With r²SCAN, harmonic, we obtain for PdMg (No. 123) a r2SCAN ratio of the top to the bottom of the first phonon gap (1 if gapless) of 1.5, a r2SCAN-calculated energy of zero-point motion of 34.1 meV/atom and a harmonic vibrational entropy at 298 K from r2SCAN of 64.2 J/(mol K).
With r²SCAN, harmonic, we obtain for GdN (Fm-3m) a r2SCAN ratio of the top to the bottom of the first phonon gap (1 if gapless) of 1, a r2SCAN-calculated energy of zero-point motion of 46.5 meV/atom and a harmonic vibrational entropy at 298 K from r2SCAN of 52.6 J/(mol K).
With r²SCAN, harmonic, we obtain for ordered Cd0.5Zn0.5CO3 (No. 2) a r2SCAN ratio of the top to the bottom of the first phonon gap (1 if gapless) of 1.79, a r2SCAN-calculated energy of zero-point motion of 101.2 meV/atom and a harmonic vibrational entropy at 298 K from r2SCAN of 89.5 J/(mol K).
With r²SCAN+rVV10, harmonic, we obtain for Pd3S4Cl2 (No. 12) a r2SCAN ratio of the top to the bottom of the first phonon gap (1 if gapless) of 1.2, a r2SCAN-calculated energy of zero-point motion of 40.9 meV/atom, a harmonic vibrational entropy at 298 K from r2SCAN of 265.5 J/(mol K) and a harmonic heat capacity CV at 298 K (r2SCAN) of 200.7 J/(mol K).
With r²SCAN+D4, harmonic, we obtain for LiAuCl2 (R-3m) a r2SCAN ratio of the top to the bottom of the first phonon gap (1 if gapless) of 1.14, a r2SCAN-calculated energy of zero-point motion of 33.5 meV/atom, a harmonic vibrational entropy at 298 K from r2SCAN of 148.4 J/(mol K) and a harmonic heat capacity CV at 298 K (r2SCAN) of 92.0 J/(mol K).
Calculations on GdCN2F (No. 63) with harmonic phonons (r²SCAN, with PBEsol's Born charges) yield a r2SCAN ratio of the top to the bottom of the first phonon gap (1 if gapless) of 1.56, an ω_max (r2SCAN) of 2235 cm^-1, a lowest Γ-point optical phonon frequency (r2SCAN, negative if imaginary) of 99 cm^-1 and a harmonic heat capacity CV at 298 K (r2SCAN) of 89.0 J/(mol K).
With harmonic phonons (r²SCAN, with PBEsol+U's Born charges), we obtain for Li4Cu2NiO5 (C2/m) a r2SCAN ratio of the top to the bottom of the first phonon gap (1 if gapless) of 1, a r2SCAN-calculated energy of zero-point motion of 72.1 meV/atom, a harmonic vibrational entropy at 298 K from r2SCAN of 193 J/(mol K) and a harmonic heat capacity CV at 298 K (r2SCAN) of 221 J/(mol K).
With r²SCAN+D4, harmonic, we obtain for HgV2O6 (mercury(II) metavanadate) (No. 12) a r2SCAN ratio of the top to the bottom of the first phonon gap (1 if gapless) of 1.02, a r2SCAN-calculated energy of zero-point motion of 71.3 meV/atom and a harmonic vibrational entropy at 298 K from r2SCAN of 185.4 J/(mol K).
With r²SCAN, harmonic, we obtain for Li2MgGeO4 (lithium magnesium germanate) (No. 12) a r2SCAN ratio of the top to the bottom of the first phonon gap (1 if gapless) of 1, a r2SCAN-calculated energy of zero-point motion of 76.8 meV/atom and a harmonic vibrational entropy at 298 K from r2SCAN of 112.0 J/(mol K).
With r²SCAN+rVV10, harmonic, we obtain for Mo2Zr3S10 (No. 149) a r2SCAN ratio of the top to the bottom of the first phonon gap (1 if gapless) of 1, a r2SCAN-calculated energy of zero-point motion of 46.4 meV/atom and a harmonic vibrational entropy at 298 K from r2SCAN of 378 J/(mol K).
With harmonic phonons (r²SCAN, with PBEsol+U's Born charges), we obtain for Li3NiMoO5 (P-1) a r2SCAN ratio of the top to the bottom of the first phonon gap (1 if gapless) of 1, a r2SCAN-calculated energy of zero-point motion of 68.5 meV/atom, a harmonic vibrational entropy at 298 K from r2SCAN of 165 J/(mol K) and a harmonic heat capacity CV at 298 K (r2SCAN) of 190 J/(mol K).
Calculations on LuLiO2 (No. 141) with r²SCAN, harmonic yield a r2SCAN ratio of the top to the bottom of the first phonon gap (1 if gapless) of 1, a r2SCAN-calculated energy of zero-point motion of 55.6 meV/atom and a harmonic vibrational entropy at 298 K from r2SCAN of 91.6 J/(mol K).
With r²SCAN, harmonic, we obtain for Li2O2 (P-62m) a r2SCAN ratio of the top to the bottom of the first phonon gap (1 if gapless) of 1.26, a r2SCAN-calculated energy of zero-point motion of 74.3 meV/atom and a harmonic vibrational entropy at 298 K from r2SCAN of 60.0 J/(mol K). Experimentally, Li2O2 (P63/mmc) has a standard entropy of 13.5 cal/(mol K) (298 K).
Calculations on YB6 (yttrium hexaboride) (No. 221) (element: Y, at: X) with r²SCAN, harmonic yield a r2SCAN ratio of the top to the bottom of the first phonon gap (1 if gapless) of 1.52, a r2SCAN-calculated energy of zero-point motion of 113.0 meV/atom, a harmonic vibrational entropy at 298 K from r2SCAN of 98.7 J/(mol K), a harmonic heat capacity CV at 298 K (r2SCAN) of 94.5 J/(mol K), a frequency of the softest phonon mode at X (r²SCAN meta-GGA, negative for an unstable mode) of 10 cm^-1 and an Y phonon band center from r2SCAN of 59 cm^-1. Measurements on Y0.142857B0.857143 (alloy, Pm-3m) find a standard entropy of 13.5 J/(mol K) (300 K, relaxation and adiabatic calorimetry).
With r²SCAN+rVV10, harmonic, we obtain for RuSb2Te (No. 14) (element: Sb) a r2SCAN ratio of the top to the bottom of the first phonon gap (1 if gapless) of 1, a r2SCAN-calculated energy of zero-point motion of 29.1 meV/atom, a harmonic vibrational entropy at 298 K from r2SCAN of 138.4 J/(mol K), a Sb phonon band center from r2SCAN of 143 cm^-1, an antimony mean force constant ⟨F⟩ calculated with r2SCAN of 167 N/m and an RMS displacement of Sb along one axis at 0 K (r2SCAN) of 0.0339 Å.
Calculations on ReMgH9 (No. 146) with r²SCAN+rVV10, harmonic yield a r2SCAN ratio of the top to the bottom of the first phonon gap (1 if gapless) of 1.15, a r2SCAN-calculated energy of zero-point motion of 183.9 meV/atom, a harmonic vibrational entropy at 298 K from r2SCAN of 119 J/(mol K) and a harmonic heat capacity CV at 298 K (r2SCAN) of 108 J/(mol K).
Calculations on SnTi3Ba4O12 (No. 8) with r²SCAN+rVV10, harmonic yield a r2SCAN ratio of the top to the bottom of the first phonon gap (1 if gapless) of 1.21, a r2SCAN-calculated energy of zero-point motion of 58.1 meV/atom and a harmonic vibrational entropy at 298 K from r2SCAN of 432 J/(mol K).
With r²SCAN+rVV10, harmonic, we obtain for chalcopyrite ZGP (ZnGeP2) (No. 122) (element: Ge) a r2SCAN ratio of the top to the bottom of the first phonon gap (1 if gapless) of 1.26, a r2SCAN-calculated energy of zero-point motion of 46.1 meV/atom, a harmonic vibrational entropy at 298 K from r2SCAN of 104.0 J/(mol K), a Ge phonon band center from r2SCAN of 200 cm^-1, a germanium mean force constant ⟨F⟩ calculated with r2SCAN of 221 N/m and an RMS displacement of Ge along one axis at 0 K (r2SCAN) of 0.0395 Å. Experimentally, it has a standard entropy of 121.4 J/(mol K).
Calculations on Li2O (Fm-3m) with r²SCAN, harmonic yield a r2SCAN ratio of the top to the bottom of the first phonon gap (1 if gapless) of 1, an ω_max (r2SCAN) of 745 cm^-1, a lowest Γ-point optical phonon frequency (r2SCAN, negative if imaginary) of 459 cm^-1 and a harmonic heat capacity CV at 298 K (r2SCAN) of 51.3 J/(mol K). Experimentally, it has a heat capacity of 13.38 cal/(mol K) (298 K).
With r²SCAN+rVV10, harmonic, we obtain for 2H-tungsten diselenide (WSe2) a r2SCAN ratio of the top to the bottom of the first phonon gap (1 if gapless) of 1.26, a r2SCAN-calculated energy of zero-point motion of 35.3 meV/atom and a harmonic vibrational entropy at 298 K from r2SCAN of 91.5 J/(mol K). As measured, it has a standard entropy of 89.9 J/(mol K) (powder, 298.15 K, heat capacity extrapolated from 60 K to 0 K, uncertain, heat capacity integration).
With r²SCAN+rVV10, harmonic, we obtain for RbScF4 (Cmc21) a r2SCAN ratio of the top to the bottom of the first phonon gap (1 if gapless) of 1, a r2SCAN-calculated energy of zero-point motion of 44.8 meV/atom and a harmonic vibrational entropy at 298 K from r2SCAN of 176.4 J/(mol K).
With r²SCAN+rVV10, harmonic, we obtain for RhRuSb2 (No. 11) (element: Sb) a r2SCAN ratio of the top to the bottom of the first phonon gap (1 if gapless) of 1, a r2SCAN-calculated energy of zero-point motion of 29.6 meV/atom, a harmonic vibrational entropy at 298 K from r2SCAN of 135.2 J/(mol K), a Sb phonon band center from r2SCAN of 156 cm^-1, an antimony mean force constant ⟨F⟩ calculated with r2SCAN of 193 N/m and an RMS displacement of Sb along one axis at 0 K (r2SCAN) of 0.032 Å.
Calculations on Sb2S3 (I-43d) with r²SCAN, harmonic yield a r2SCAN ratio of the top to the bottom of the first phonon gap (1 if gapless) of 1.35, a r2SCAN-calculated energy of zero-point motion of 31.6 meV/atom and a harmonic vibrational entropy at 298 K from r2SCAN of 199.0 J/(mol K). As measured, Sb2S3 (phase not stated) has a standard entropy of 182 J/(mol K) (298 K, black form).
With r²SCAN+rVV10, harmonic, we obtain for Ni5SiSe2 (No. 139) a r2SCAN ratio of the top to the bottom of the first phonon gap (1 if gapless) of 1, a r2SCAN-calculated energy of zero-point motion of 39.5 meV/atom and a harmonic vibrational entropy at 298 K from r2SCAN of 222.4 J/(mol K).
Calculations on Ca4SbAsO (No. 107) with r²SCAN+rVV10, harmonic yield a r2SCAN ratio of the top to the bottom of the first phonon gap (1 if gapless) of 1.06, a r2SCAN-calculated energy of zero-point motion of 34.7 meV/atom and a harmonic vibrational entropy at 298 K from r2SCAN of 224.0 J/(mol K).
With r²SCAN+D4, harmonic, we obtain for SiH4 (monosilane) (No. 121) a r2SCAN ratio of the top to the bottom of the first phonon gap (1 if gapless) of 1.33, a r2SCAN-calculated energy of zero-point motion of 178.1 meV/atom, a harmonic vibrational entropy at 298 K from r2SCAN of 85.0 J/(mol K) and a harmonic heat capacity CV at 298 K (r2SCAN) of 58.0 J/(mol K).
With r²SCAN, harmonic, we obtain for PbBaF4 (No. 166) a r2SCAN ratio of the top to the bottom of the first phonon gap (1 if gapless) of 1.18, a r2SCAN-calculated energy of zero-point motion of 30.7 meV/atom and a harmonic vibrational entropy at 298 K from r2SCAN of 212.4 J/(mol K).
With r²SCAN, harmonic, we obtain for AgCaSb (No. 186) a r2SCAN ratio of the top to the bottom of the first phonon gap (1 if gapless) of 1, a r2SCAN-calculated energy of zero-point motion of 21.6 meV/atom and a harmonic vibrational entropy at 298 K from r2SCAN of 127.8 J/(mol K).
With r²SCAN+rVV10, harmonic, we obtain for YLaCF (No. 164) a r2SCAN ratio of the top to the bottom of the first phonon gap (1 if gapless) of 1.22, a r2SCAN-calculated energy of zero-point motion of 43.9 meV/atom and a harmonic vibrational entropy at 298 K from r2SCAN of 110.0 J/(mol K).
With r²SCAN, harmonic, we obtain for NiNbB2 (No. 62) (element: Ni) a r2SCAN ratio of the top to the bottom of the first phonon gap (1 if gapless) of 1.34, a r2SCAN-calculated energy of zero-point motion of 75.2 meV/atom, a harmonic vibrational entropy at 298 K from r2SCAN of 64.0 J/(mol K), a Ni phonon band center from r2SCAN of 244 cm^-1, a nickel mean force constant ⟨F⟩ calculated with r2SCAN of 232 N/m and an RMS displacement of Ni along one axis at 0 K (r2SCAN) of 0.0361 Å.
Calculations on Mg2Sr2LiN3 (No. 156) with r²SCAN+rVV10, harmonic yield a r2SCAN ratio of the top to the bottom of the first phonon gap (1 if gapless) of 1, a r2SCAN-calculated energy of zero-point motion of 57.7 meV/atom and a harmonic vibrational entropy at 298 K from r2SCAN of 169.6 J/(mol K).
With r²SCAN+D4, harmonic, we obtain for HgTiO3 (mercury titanate) (No. 12) a r2SCAN ratio of the top to the bottom of the first phonon gap (1 if gapless) of 1, a r2SCAN-calculated energy of zero-point motion of 62.6 meV/atom and a harmonic vibrational entropy at 298 K from r2SCAN of 113.5 J/(mol K).